Simulation summary

| Compound | Symmetry | Case | experimental value | Method | Theoretical band gap [eV] |
|---|---|---|---|---|---|
| CaBiSc2O6 | R3 | - | - | hybrid DFT (HSE06) | 1.29 |
| Hf4TiN4 | I4/m | - | - | hybrid DFT (HSE06) | 0.00 |
| Sr2Cu2ZnO2S2 | I4/mmm | - | band gap = 2.7 eV | mBJ | 1.92 |
| Rb3TlOs2O8 | P-3m1 | - | - | hybrid DFT (HSE06) | 2.36 |
| SnCdSeTe | Pmn21 | - | - | TASK | 0.00 |
| LaGa3Al2 | P-3m1 | - | - | hybrid DFT (HSE06) | 0.00 |
| Cs2TeI4Cl2 | I4/mmm | - | - | HSE06@PBE | 2.08 |
| BaIrCu (100) | C2/m | 5.3 Å thick film | - | hybrid DFT (HSE06) | 0.00 |